Experimental results

Q: What unit cell volume has been measured for ErHCl (R-3m, hexagonal axes, Z = 6, diffraction)?
A: 323.2 Å³.

Q: What unit cell volume has been measured for GaAs (zinc blende, F-43m, Z = 4)?
A: 180.6 Å³.